Calculated properties

When HfW2O8 (space group C2/c) is calculated with DFT-r2SCAN, the calculated E$_{gap}$ is 3.4 eV.

We ran DFT-PBEsol on KLaSiSe$_2$S$_2$ (space group P2$_1$, monoclinic) and found that its calculated E$_{gap}$ is 2.4 eV.

We ran DFT-HSE06 on Tl2UTe2Br2 (space group P-1) and found that its calculated E$_{gap}$ is 1.5 eV.

When La$_4$MnOS$_6$ (space group P6$_3$mc, hexagonal) is calculated with DFT-HSE06, the calculated E$_{gap}$ is 3.1 eV.

When Lu$_3$Cu$_5$In$_2$O$_{10}$ (space group C2/m, monoclinic) is calculated with DFT-HSE06, the calculated E$_{gap}$ is 2.8 eV.

When YRhSn (space group P$\bar{6}$2m, hexagonal) is calculated with DFT-r2SCAN, the calculated E$_{gap}$ is 0.0 eV.

When Sm$_3$CBr$_5$ (space group P$\bar{1}$, triclinic) is calculated with DFT-HSE06 (remark: 4f levels left out), the calculated E$_{gap}$ is 0.9 eV.

We ran DFT-HSE06 on a (11$\bar{2}$0)-cut slab of Ni$_2$Ga$_2$Al (film thickness ~8 Å, plane indexed on the ordered lattice, Si replacing the outermost Al atoms) and found that its calculated E$_{gap}$ is 0.0 eV.

We ran DFT-HSE06 on a random alloy of Sn0.238Ge0.762O2 (space group P42/mnm) and found that its calculated E$_{gap}$ is 3.3 eV.

When AlBiO2 (space group C2/m) is calculated with DFT-HSE06, the calculated E$_{gap}$ is 0.0 eV.

We ran DFT-HSE06 on a Na$_3$Sr$_2$CaSb$_2$Bi(010) slab (space group Amm2, orthorhombic) (20.9-Å-thick slab) and found that its calculated E$_{gap}$ is 0.9 eV.

We ran DFT-HSE06 on CuFeF6 (space group Fm-3m) and found that its calculated E$_{gap}$ is 2.7 eV.

We ran DFT-HSE06 on Rb$_3$K$_3$Te$_2$S$_4$ (space group P$\bar{6}$2m, hexagonal) and found that its calculated E$_{gap}$ is 1.2 eV.

When La$_5$YIn$_2$N$_2$ (space group I4/mmm, tetragonal) is calculated with HISS, the calculated E$_{gap}$ is 0.0 eV.

We ran DFT-r2SCAN on Ba$_8$Ca$_3$Nb$_5$O$_{24}$ (space group I4/mmm, tetragonal) and found that its calculated E$_{gap}$ is 0.0 eV.

When a SrNi$_3$Ge$_2$(10$\bar{1}$0) slab (space group P6$_3$/mmc, hexagonal) (10.4-Å-thick slab) is calculated with HISS, the calculated E$_{gap}$ is 0.0 eV.

When anti-B-sesquioxide-type Mg3N2 (space group C2/m) is calculated with HSEsol, the calculated E$_{gap}$ is 2.8 eV. Experiment gives Mg3N2 (anti-bixbyite, Ia-3) a band gap of 2.8 eV.

We ran r2SCAN+U on AgMnF6 (space group P-1) and found that its calculated E$_{gap}$ is 0.6 eV.

We ran DFT-HSE06 on Rh3Te2 (space group Cmcm) and found that its calculated E$_{gap}$ is 0.0 eV.

When Zr$_2$Ti$_2$Ru$_3$N$_7$ (space group R3m, rhombohedral) is calculated with r2SCAN+SOC, the calculated E$_{gap}$ is 0.0 eV.

When Zn$_2$MoSiN$_4$ (space group Pc, monoclinic) is calculated with DFT-r2SCAN, the calculated E$_{gap}$ is 0.4 eV.

When ZnV2Ga4 (space group I4/mmm) is calculated with DFT-HSE06, the calculated E$_{gap}$ is 0.0 eV.

When Cu$_3$VSeS$_3$ (space group R3m, rhombohedral) is calculated with DFT-HSE06, the calculated E$_{gap}$ is 1.9 eV.

When CsCl-type TlBr (at the r2SCAN+rVV10 geometry) is calculated with DD-r2SCANH with spin-orbit coupling, the calculated E$_{gap}$ is 2.3 eV. As measured, TlBr (Pm-3m) has a band gap of 2.68 eV.